compound  space group  case  theory  remark  result  expt.
monoclinic RbNaCdCl4  P21/m  -  r2SCAN+rVV10 shifted to the HSE06 gap  -  RI (long-wavelength limit) 1.64; high-frequency dielectric constant ε∞ 2.69; index of refraction at 589 nm 1.66; Δn(λ → ∞) 0.029; Δn(589 nm) 0.031; V-number 41  -
rhombohedral Y8NiSe3S4  R-3m  -  r²SCAN  -  rigidity modulus 48.3 GPa; Young's modulus 121 GPa; Poisson's ratio 0.25; density 5.23 g cm⁻³; K 80.6 GPa; AU 0.87  -
tetragonal silica (SiO2)  I-42d  uniaxial strain ε = +2% along [110]  r²SCAN  without LO-TO splitting  highest phonon wavenumber at q = 0 (without LO–TO splitting) 1138 cm-1  unstrained SiO2 (rutile (stishovite), P42/mnm): highest zone-centre phonon 967 cm⁻¹ (Raman scattering)
monoclinic indium tantalate (InTaO4)  C2  -  TASK  -  theoretical energy gap 4.44 eV  -
hexagonal ZrV6Sn6  P6/mmm  -  r²SCAN  -  imaginary part of the interband dielectric function at 0.5 eV 59; imaginary part of the interband dielectric function at 0.75 eV 43; imaginary part of the interband dielectric function at 1 eV 33; imaginary part of the interband dielectric function at 1.25 eV 27; imaginary part of the interband dielectric function at 1.5 eV 25; imaginary part of the interband dielectric function at 2 eV 20  -
Cu3Au-type NbIr3  -  point defect Cd_{Ir}, substitution level 1/24  HSE06  -  substitution energy 2.51 eV  -
hexagonal BaRh3Ge2  P6/mmm  -  r²SCAN  -  B0 136 GPa  -
W(111)/single-layer Bi2Te3 contact  -  -  r2SCAN+rVV10  -  ideal work of separation (unrelaxed) 2.670 J m⁻²; interface distance d 1.278 Å; work function Φ of the contact 4.236 eV; change in vacuum level upon adsorption of the 2D material 0.239 eV  -
hexagonal Tb2RhAl3 (11-20)  P63/mmc  -  r²SCAN  -  workfunction 3.59 eV  -
monoclinic Tl2Cu2ZrSe4  C2/m  -  r²SCAN  -  electron effective mass me* along the b direction 0.23 mₑ; electron mass 23° off the c-axis 0.67 mₑ; electron m* at 9° relative to [101] 2.8 mₑ  -
monoclinic lithium tetrafluoroaurate (LiAuF4)  C2/c  CB electrons  r2SCAN + SOC  -  (PF/τ)_max (300 K) 25 ×10¹⁰ W/(m K² s); (PF/τ)_max (600 K) 31 ×10¹⁰ W/(m K² s); (PF/τ)_max (900 K) 30 ×10¹⁰ W/(m K² s)  -
tetragonal BaMg2Si2  I4/mmm  -  PBEsol  -  near-Fermi-level density of states (DOS, window half-width ≈ 0.2 eV) 0.306 states/eV per atom; in-plane Drude plasma frequency 2.557 eV; (ρλ)_avg over directions 41.40 10⁻¹⁶ Ω m²; basal-plane ρλ 41.60 10⁻¹⁶ Ω m²  -
Sr2Ir3AgSn4  P-4m2  -  r²SCAN  -  width of the hyperbolic region 0.00 eV; average interband contribution to Im(ε) in the 800–2500 nm range 41  -
ScMnAl  Amm2  -  r²SCAN  -  magnetic moment per atom 0.48 μB per atom  -
monoclinic Y4Sc2C3S3  C2/c  -  r²SCAN  -  rigidity modulus 79.6 GPa; Young's modulus 194 GPa; Poisson's ratio 0.22; density 4.45 g cm⁻³; K 115 GPa; AU 0.04  -
tetragonal La2OsO5  I4/m  -  r²SCAN  -  ΔE_hull 0.0 meV/atom; energy of cohesion 6.61 eV/atom; density 7.52 g cm⁻³; formation energy per atom including spin-orbit coupling -2.840 eV/atom  -
monoclinic NiCr11S16  C2/m  -  r²SCAN  -  plasma energy ħω_p 1.24 eV; square root of the mean-square Fermi velocity 2.09 ×10⁵ m/s; resistivity–mean free path product (ρλ) 74.2 ×10⁻¹⁶ Ω m²; lowest Drude plasma frequency 0.63 eV; max. plasma freq. 1.47 eV; product of resistivity and electron mean free path along the most favourable axis 54.7 ×10⁻¹⁶ Ω m²  -
triclinic C10H16Cu2I2NP  P-1  -  r2SCAN+rVV10  -  nearest-neighbour H–C distance 1.08 Å; nearest-neighbour N–C distance 1.34 Å; nearest-neighbour C–P distance 1.83 Å; nearest-neighbour N–Cu distance 1.98 Å; nearest-neighbour Cu–P distance 2.17 Å; nearest-neighbour Cu–I distance 2.62 Å  -
CaSbO2Br  P21/m  121Sb Mössbauer spectrum  r²SCAN  -  δ(Sb) relative to InSb -4.39 mm/s; antimony nuclear quadrupole coupling e²Qq 15.45 mm/s; Vzz(Sb) -35.2 ×10²¹ V/m²; ηQ(Sb) 0.50  -
orthorhombic CsAgBr2 (010)  Cmcm  Br termination above Cs  r2SCAN+rVV10  -  outward relaxation of surface Br atoms relative to the slab center 0.03 Å  -
rhombohedral Ba3YInS6  R-3c  -  r2SCAN+rVV10  -  frequency of the highest phonon mode 317 cm-1; ⟨ωph⟩ 163 cm-1; first-moment Debye temperature 313 K; width of the largest phonon bandgap 0 cm-1; zero-point energy 30.3 meV/atom; cv at 298 K 0.319 J/g·K  -
NaBaSbS3  P21/c  -  r2SCAN+rVV10  -  second-order elastic constant C46 2.8 GPa  -
monoclinic SrCaYRuO6  P21  -  HSE06  -  theoretical smallest direct band-gap energy Eg,dir 2.65 eV  -
cubic CaPdAuSn  F-43m  -  r²SCAN  -  palladium 4d occupation number per atom 9.6; barycentre of the filled part of the Pd 4d band referenced to the Fermi energy -2.69 eV; gold 5d occupation number per atom 9.7; barycentre of the filled part of the Au 5d band referenced to the Fermi energy -4.89 eV; tin 5s occupation number per atom 1.6; barycentre of the filled part of the Sn 5s band referenced to the Fermi energy -7.51 eV  -